First-principles data

[r²SCAN] Pb3O4 (trilead tetraoxide) (Pbam), (100) plane strained biaxially by +0.75% (remark: without LO-TO splitting): top optical phonon = 511 cm-1; vs lab value: unstrained Pb3O4 (minium, P42/mbc): highest zone-centre phonon 548 cm⁻¹ (powder, 295 K, micro-Raman)
[r2SCAN+rVV10] PtSnO (P3m1) (remark: without LO-TO splitting): top optical phonon = 394 cm-1
[PBEsol+D3(BJ)] PbCl4 (I-42m), at 1.5 GPa (remark: without LO-TO splitting): top optical phonon = 328 cm-1
[PBEsol] TiCo5 (Cmmm) (remark: without LO-TO splitting): top optical phonon = 290 cm-1
[r2SCAN+rVV10] CsGdSiS4 (P212121) (remark: without LO-TO splitting): top optical phonon = 569 cm-1
[r²SCAN] Na2H2P2O7 (Fddd) (remark: has imaginary modes; without LO-TO splitting): top optical phonon = 1500 cm-1
[PET-OMat-S (machine-learned potential)] PdPtNi2Ge2 (P4mm) (remark: without LO-TO splitting): top optical phonon = 280 cm-1
[LDA] Sc3GaO (Pm-3m) (remark: without LO-TO splitting): top optical phonon = 553 cm-1
[PET-OMAD-S (machine-learned potential)] Sn5Si2C (P3m1), under an applied pressure of 4 GPa (remark: without LO-TO splitting): top optical phonon = 707 cm-1
[PBEsol] RbScO2 (P63/mmc) (remark: without LO-TO splitting): top optical phonon = 584 cm-1
[MACE-MPA-0 (machine-learned potential)] Ti2Ru2C3 (C2/m) (remark: without LO-TO splitting): top optical phonon = 595 cm-1
[PET-OMat-S (machine-learned potential)] Co2Pt2Ni7 (C2/m) (remark: without LO-TO splitting): top optical phonon = 267 cm-1
[r²SCAN] ScAlN2 (I41/amd), -3% biaxial strain in the (110) plane (remark: without LO-TO splitting): top optical phonon = 743 cm-1
[r²SCAN] CdGaSbTe (R3m), (0001) plane strained biaxially by +1.5% (remark: without LO-TO splitting): top optical phonon = 197 cm-1
[PBEsol] B2 AgSc (Pm-3m), -1% biaxial strain in the (001) plane (remark: without LO-TO splitting): top optical phonon = 170 cm-1
[r2SCAN+rVV10] C3H5N5O3Zn (Cc) (remark: without LO-TO splitting): top optical phonon = 3451 cm-1